Measurements on Tl3AsSe3 (R3m, hexagonal axes, 21 atoms per cell, single crystal, single-crystal X-ray diffraction) yield a volume of the conventional unit cell of 598.5 Å³.

By experiment, one obtains for AcCl3 (P63/m, Z = 2, diffraction) a volume of the conventional unit cell of 229.9 Å³.

By experiment, one obtains for YOF (P4/nmm, 6 atoms per cell) a volume of the conventional unit cell of 83.03 Å³.

Measurements on PH3O4 (P212121, 64 atoms per cell, 295 K, diffraction) yield a volume of the conventional unit cell of 518.1 Å³.

By experiment, one obtains for NaAg3S2 (Fd-3m, Z = 16, diffraction) a volume of the conventional unit cell of 1887 Å³.

By experiment, one obtains for MoNi4 (D1a, I4/m, 10 atoms per cell) a volume of the conventional unit cell of 117.2 Å³.

Measurements on C7H2Br3N (P21/m, 26 atoms per cell, 173 K, diffraction) yield a volume of the conventional unit cell of 432 Å³.

By experiment, one obtains for NH9FeC2P2O7 (P-1, 44 atoms per cell, 293 K, diffraction) a volume of the conventional unit cell of 402.7 Å³.

By experiment, one obtains for Ga3Rh (P42/mnm, 16 atoms per cell, powder XRD) a volume of the conventional unit cell of 274.1 Å³.

Measurements on Ba3NaRu2O9 (P63/mmc, 30 atoms per cell, 293 K, diffraction) yield a volume of the conventional unit cell of 432.1 Å³.

Measurements on CsAsSe2 (Pbca, Z = 8, diffraction) yield a volume of the conventional unit cell of 1089 Å³.

By experiment, one obtains for KCl (Fm-3m, 8 atoms per cell) a volume of the conventional unit cell of 241.8 Å³.

By experiment, one obtains for Na (Im-3m, 2 atoms per cell, 78 K, diffraction) a volume of the conventional unit cell of 75.96 Å³.

Measurements on CeCdAsO (P4/nmm, 8 atoms per cell, diffraction) yield a volume of the conventional unit cell of 160.4 Å³.

By experiment, one obtains for LaSb2 (Cmce, Z = 8, powder X-ray diffraction) a volume of the conventional unit cell of 723.9 Å³.

By experiment, one obtains for Y (hcp, P63/mmc, 2 atoms per cell, 298 K) a volume of the conventional unit cell of 65.86 Å³.